DFT results

Task: estimate the r²SCAN result for trigonal KMgIrH6 in P312.
Answer: pressure coefficient of the band gap dE_g/dP 5.6 meV/GPa, calculated slope of Eg versus the natural logarithm of volume -0.18 eV, calculated hydrostatic deformation potential of the lowest direct gap (dE/d ln V) -0.26 eV and modulus of hydrostatic compression 31.6 GPa

Task: estimate the r2SCAN+rVV10 result for orthorhombic Ca3MgTe4 in Cmmm.
Answer: calculated smallest direct band-gap energy Eg,dir 2.00 eV and calculated band gap in the presence of spin-orbit coupling 1.73 eV

Q: What does r²SCAN give for monoclinic Sr2Pd6AlSi in C2/m?
A: The reflectance dip wavelength is 570 nm and the reflectivity at the dip wavelength is 49 %.

Q: What does r²SCAN give for tetragonal ditungsten boride in I4/mcm (under uniaxial strain of +1.5% in the [100] direction)?
A: The wavenumber of the lowest-lying optical phonon at the Brillouin zone centre (negative if imaginary) is -86.28 1/cm.

Task: estimate the r²SCAN result for rhombohedral Cs2PuTa3O12 in R-3m.
Answer: formation energy -2.82 eV per atom

Q: What does PBE0 give for rhombohedral Ba2LaRuO6 in R-3?
A: The maximum local spin moment is 1.679 Bohr magnetons.
In experiments on Ba2LaRuO6 (P-1), the ordered moment is 1.96 μB (powder, for Ru, neutron diffraction).

Q: What does r²SCAN give for tetragonal CoZnGe in P4_2/mmc?
A: The absorption cross section per unit volume of a small sphere in water from 400 to 700 nm is 15 μm²/μm³ and the absorption cross section per unit volume of a small sphere in water from 700 to 1350 nm is 11 μm²/μm³.

Task: estimate the HSE result for tetragonal Sr4SSe3 in P4/mmm.
Answer: calculated min. direct gap 3.138 eV

Q: What does r²SCAN give for Re substituting for Fe in Heusler FeCo2Ge in Fm-3m (1 in every 8 substituted) (remark: doubtful: it includes the strain energy of another functional's geometry)?
A: The substitutional energy is 1.57 eV.

Q: What does r²SCAN give for Fe4Co3 in Cm?
A: The shortest Fe–Co distance is 2.44 angstrom.

Task: estimate the r²SCAN result for BaSrRh2In4 in Amm2.
Answer: rigidity modulus 25.6 GPa, Young's modulus 65.9 GPa, Poisson coefficient 0.29, volumetric mass density 7.36 g/cc, modulus of hydrostatic compression 46.2 GPa and universal anisotropy 1.6

Task: estimate the r²SCAN result for Ba2Ir4Si5 in Cmcm.
Answer: convex hull distance ΔE_hull 42 meV per atom, cohesive energy of the solid 5.92 eV per atom, volumetric mass density 9.40 g/cc and formation energy per atom including spin-orbit coupling -0.818 eV per atom

Q: What does r2SCAN+U give for monoclinic PbFeO4 in P2/c?
A: The convex hull distance ΔE_hull is 117 meV per atom, the volumetric mass density is 7.84 g/cc and the formation energy per atom including spin-orbit coupling is -1.081 eV per atom.

Q: What does HSE give for SnTaNbO6 in Cm?
A: The calculated smallest direct band-gap energy Eg,dir is 3.61 eV, the calculated band gap in the presence of spin-orbit coupling is 3.10 eV and the calculated Eg^dir (with SOC) is 3.59 eV.

Task: estimate the r²SCAN result for trigonal KRuTeO6 in P312.
Answer: hole eff. mass (ab plane) 7.7 m₀

Task: estimate the PET-OMAD-S (machine-learned potential) result for Sc2GaN3 in P21/m (remark: without LO-TO splitting).
Answer: highest Γ-point phonon frequency 663 1/cm